DFT results

In experiments on unstrained Mg (P63/mmc), the band gap is 0 eV (a metal, no gap).
Task: estimate the DFT (r2SCAN) result for hcp magnesium metal (+3% biaxial strain parallel to (0001)).
Answer: computed bandgap 0.00 eV

Q: What does MS2 give for cubic strontium difluoride?
A: The computed minimum direct band gap is 7.381 eV.

Task: estimate the DFT (PBE) result for TbMgZn (P-62m) (remark: 4f moments left out).
Answer: net spin moment 0.00 μB per atom

Q: What does a learned potential, harmonic, on a structure that the potential relaxed and DFT didn't give for monoclinic Ta₃As₂O₁₀F (C2)?
A: The lowest zone-center optical phonon frequency (MLIP, imaginary shown as negative) is 86 cm⁻¹, the highest Γ-point phonon frequency without LO-TO splitting (machine-learning potential) is 908 cm⁻¹, the lowest cell-doubling zone-boundary phonon frequency (MLIP, imaginary modes shown as negative) is 27 cm⁻¹, the largest imaginary phonon frequency from a machine-learning potential (given as negative, 0 if none) is 0 cm⁻¹, the upper limit of the phonon spectrum predicted by an ML potential is 937 cm⁻¹ and the MLIP-predicted mean phonon wavenumber is 383 cm⁻¹.

Task: estimate the DFT (PBE) result for hexagonal Li₁₀Si₂As (P-6m2).
Answer: volume 17.1 Å³/atom

Experiment gives BaZr0.5Ti0.5O3 (alloy, Pm-3m) a band gap of 3.3 eV (diffuse reflectance).
Task: estimate the hybrid DFT (HSE06) result for cubic ordered BaZr₀.₅Ti₀.₅O₃ (Fm-3m).
Answer: computed bandgap 3.90 eV

Task: estimate the DFT (r2SCAN) result for Li2MnGe (F-43m).
Answer: volumetric mass density 3.97 g/cm³ and cohesive energy per atom 2.89 eV/atom

Q: What does DFT (PBEsol) give for trigonal PtSeTe (P3m1) (uniaxial strain ∥ [11-20]: -1.2%)?
A: The density of states within about 0.2 eV of the Fermi energy is 0.339 states/eV per atom, the total energy per atom referenced to zero strain is 1.236 meV/atom and the uniaxial tensile stress (negative in compression) is -1.457 GPa.

Task: estimate the DFT (PBEsol) result for monoclinic CrF₂ (chromium difluoride) (P2₁/c) (remark: doubtful).
Answer: hole effective mass (harmonic mean over directions) 6.229 m0

Q: What does DFT (PBEsol) give for TiCuAl (I4mm)?
A: The direction-averaged ρλ is 12.46 10⁻¹⁶ Ω m², the in-plane ρλ product is 13.42 10⁻¹⁶ Ω m², the ρ0 × λ (∥ c) is 10.89 10⁻¹⁶ Ω m², the ν (Hill average) is 0.281, the longitudinal sound speed in the polycrystalline material is 6.423 km/s and the polycrystalline shear wave velocity is 3.542 km/s.

Q: What does DFT (PBEsol) give for hexagonal LaCu₂ (P6/mmm) (pressurized to 7.5 GPa)?
A: The lowest optical phonon frequency at Γ (imaginary shown as negative) is 128.1 cm⁻¹.

Measurements on Ag (Fm-3m) find a resistivity of 1.6 μΩ cm (bulk).
Q: What does DFT (r2SCAN) give for fcc elemental silver?
A: The intrinsic resistivity at 300 K is 1.8 uOhm cm.

Task: estimate the r²SCAN+D3 result for rhombohedral LaSb₃F₁₂ (R3m).
Answer: volumetric mass density 5.17 g/cm³

Q: What does PBE+D3(BJ) give for a 2D sheet of trigonal Ti₂S₂Se (P-3m1) (1 monolayer)?
A: The cleavage energy is 0.43 J m-2.

Task: estimate the DFT (PBE) result for rhombohedral Rb₃Au₃PbSb (R3m).
Answer: volumetric mass density 6.66 g/cm³, energy above the convex hull of competing phases 67 meV/atom, cohesive energy per atom 2.44 eV/atom and density of states at the Fermi level 0.48 per eV per atom

Q: What does PET-OMAD-S (machine-learned potential) give for OsTe2 (Pa-3) (remark: without LO-TO splitting)?
A: The highest-frequency Γ mode without LO–TO splitting is 201 cm⁻¹.

Task: estimate the r²SCAN with independent particles and HSE06's gap, at 589 nm result for orthorhombic GeS₂ (germanium(IV) sulfide) (Pbam) (gap: HSE06, wavelength: 589, thickness: 500).
Answer: refractive index at 589 nm (for photon energies below the direct gap) 2.41 and double refraction at 589 nm (if that is longer than the direct-gap wavelength) 0.104

Measurements on HfSiTe (P4/nmm) find a volume of 21.84 Å³/atom (diffraction).
Q: What does DFT (PBE) give for tetragonal HfSiTe (hafnium silicon telluride) (P4/nmm)?
A: The volume is 23.3 Å³/atom.

Q: What does MACE-MPA-0+D3(BJ) (machine-learned potential) give for a 2D sheet of monoclinic In₂GaSe₂S (Cm) (1 monolayer)?
A: The cleavage energy is 0.28 J m-2.

Task: estimate the DFT (r2SCAN) result for CaSm4Ni2B6 (R-3m).
Answer: volumetric mass density 6.53 g/cm³, energy above the convex hull of competing phases 50 meV/atom and density of states at the Fermi level 0.58 per eV per atom

Q: What does DFT (r2SCAN) give for a (010)-cut slab of CaSb₂ (calcium diantimonide) (~9 Å thick, outermost Ca replaced by Mg)?
A: The density of states within about 0.2 eV of the Fermi energy is 0.399 states/eV per atom.

Experiment gives SrBe3O4 (P-62c) a volume of 10.21 Å³/atom (diffraction).
Task: estimate the r²SCANh result for hexagonal SrBe₃O₄ (P-62c).
Answer: volume 10.1 Å³/atom

Task: estimate the PET-OMat-S (machine-learned potential) result for hcp hafnium metal (P6₃/mmc) (+6.75% shear deformation between [1-100] and [11-20]).
Answer: lowest optical phonon frequency at Γ (imaginary shown as negative) 70.50 cm⁻¹

Task: estimate the r²SCAN+rVV10 result for triclinic CsBi₂Br₇ (P-1).
Answer: net spin moment 0.00 μB per atom

Task: estimate the revPBE+D3(BJ) result for a neutral vacant Ga site (site 1 of 2) in trigonal Ga₂AlAs₃ (P3m1) (24-atom simulation cell, with respect to the elemental phases) (remark: doubtful: it includes the strain energy of another functional's geometry).
Answer: energy of formation 3.38 eV

Task: estimate the PBE+D3(BJ) result for the (11-20) face of trigonal ordered InAs₀.₅Sb₀.₅ (P3m1) (4.4 Å slab).
Answer: surface electron affinity (EA) 3.60 eV

Task: estimate the DFT-LDA result for a 2D sheet of monoclinic Tl₂Ti₂AsPSe₁₀ (Cm) (1 monolayer).
Answer: cleavage energy 0.25 J m-2

Task: estimate the DFT (PBE) result for tetragonal Mg₂Nb₄O₇ (P4/mmm).
Answer: E_form -2.27 eV/atom

Q: What does DFT (r2SCAN) give for cubic NbBe (Pm-3m) (nonmagnetic calculation)?
A: The volume is 13.5 Å³/atom.

Q: What does DFT (PBEsol) give for rhombohedral ordered LiTa₀.₅Nb₀.₅O₃ (R-3)?
A: The mean clamped-ion dielectric constant is 5.906, the static refractive index n(0) averaged over directions is 2.430 and the Δn (ne − no) is 0.110.

Task: estimate the PBE+D3(BJ) result for Al6SbP2As3 (P31m) (remark: doubtful: it includes the strain energy of another functional's geometry).
Answer: alloy formation enthalpy from the P3m1 parent compounds Al₂PAs and Al₂SbAs -6.371 meV/atom

Q: What does DFT (PBEsol) give for trigonal InAl₂N₃ (P3m1)?
A: The volume is 12.0 Å³/atom.